First-principles data

According to GGA-PBEsol, TaVPd₂Si₄ (No. 123) has a volume of 13.7 Å³/atom.

At the r²SCAN level, MoSiSb (P4/nmm) shows a volume of 17.5 Å³/atom.

At the r²SCAN level, PdAu₂Zn (No. 123) shows a volume of 15.8 Å³/atom.

According to r²SCAN, ZnHg₄SSe₄ (No. 44) has a volume of 27.3 Å³/atom.

At the r²SCAN level, BeZnTeS (No. 8) shows a volume of 20.8 Å³/atom.

According to r²SCAN, Ba₂SrCa (No. 65) has a volume of 57.3 Å³/atom.

According to r²SCAN, ScCl (No. 166) has a volume of 23.8 Å³/atom.

According to r²SCAN, Ba₃CuTi₂O₈ (No. 12) has a volume of 15.5 Å³/atom.

At the r²SCAN level, NaRhSn (No. 129) shows a volume of 22.6 Å³/atom.

According to GGA-PBEsol, Al3AsSb2 (I-4m2) (-1.2% biaxial strain in the (001) plane) has a volume of 26.6 Å³/atom.

When NaF (Fm-3m) is measured, the volume is 12.44 Å³/atom (303 K, diffraction). According to r²SCAN+rVV10, NaF (No. 194) has a volume of 12.0 Å³/atom.

According to r²SCAN+rVV10, a random solid solution of CuAl₀.₆₂₅Ga₀.₃₇₅Te₂ (No. 122) has a volume of 27.0 Å³/atom.